Computed values

* RbYbCoO3 [Cmcm]: HSE06 hybrid DFT largest unsigned sphere-projected magnetic moment among cobalt sites 2.40 μ_B, largest unsigned sphere-projected magnetic moment among ytterbium sites 0.97 μ_B
* SrCmVO4 [Aem2]: HSE06 hybrid DFT maximum magnitude of the sphere-integrated Cm moment 6.35 μ_B, largest unsigned sphere-projected magnetic moment among vanadium sites 1.47 μ_B
* Mn3O5F [Pmn21]: HSE06 hybrid DFT largest unsigned sphere-projected magnetic moment among manganese sites 3.18 μ_B, largest unsigned sphere-projected magnetic moment among oxygen sites 0.11 μ_B
* TlCdFe2Cl8 [P1]: HSE06 hybrid DFT largest unsigned sphere-projected magnetic moment among iron sites 3.92 μ_B, largest unsigned sphere-projected magnetic moment among chlorine sites 0.18 μ_B
* ZnNiCrO4 [Imma]: HSE06 hybrid DFT largest unsigned sphere-projected magnetic moment among chromium sites 2.32 μ_B, largest unsigned sphere-projected magnetic moment among nickel sites 1.20 μ_B, largest unsigned sphere-projected magnetic moment among oxygen sites 0.10 μ_B
* CuPtO4 [I41md]: HSE06 hybrid DFT largest unsigned sphere-projected magnetic moment among copper sites 1.06 μ_B, largest unsigned sphere-projected magnetic moment among platinum sites 0.32 μ_B, largest unsigned sphere-projected magnetic moment among oxygen sites 0.28 μ_B
* RbVI3 [P63cm]: HSE06 hybrid DFT largest unsigned sphere-projected magnetic moment among vanadium sites 2.67 μ_B; vs experiment: ordered moment = 1.44 μB (for V, at a low temperature, by neutron scattering)
* C4H16Cl4CuN6 [C2/c]: HSE06 hybrid DFT largest unsigned sphere-projected magnetic moment among copper sites 0.65 μ_B
* LiTlFeBr4 [I-4]: HSE06 hybrid DFT largest unsigned sphere-projected magnetic moment among iron sites 3.58 μ_B
* Rb3Ag2PdF9 [P-3m1]: HSE06 hybrid DFT largest unsigned sphere-projected magnetic moment among palladium sites 0.73 μ_B, largest unsigned sphere-projected magnetic moment among silver sites 0.30 μ_B
* Ra2CuSi2O7 [P-421m]: HSE06 hybrid DFT largest unsigned sphere-projected magnetic moment among copper sites 0.77 μ_B
* Sr2Cu2TeO6Br2 [P21/c]: HSE06 hybrid DFT largest unsigned sphere-projected magnetic moment among copper sites 0.73 μ_B
* FrMnF4·2H2O [C2/c]: HSE06 hybrid DFT largest unsigned sphere-projected magnetic moment among manganese sites 3.29 μ_B
* MgNiFeO(PO4)2 [Pnma]: HSE06 hybrid DFT largest unsigned sphere-projected magnetic moment among iron sites 3.90 μ_B, largest unsigned sphere-projected magnetic moment among nickel sites 1.25 μ_B, largest unsigned sphere-projected magnetic moment among oxygen sites 0.12 μ_B
* Cr2O5 [Pmmn]: HSE06 hybrid DFT largest unsigned sphere-projected magnetic moment among chromium sites 0.78 μ_B, largest unsigned sphere-projected magnetic moment among oxygen sites 0.15 μ_B
* SmCoB5O10 [P21/c]: HSE06 hybrid DFT (remark: 4f moments left out) largest unsigned sphere-projected magnetic moment among cobalt sites 2.64 μ_B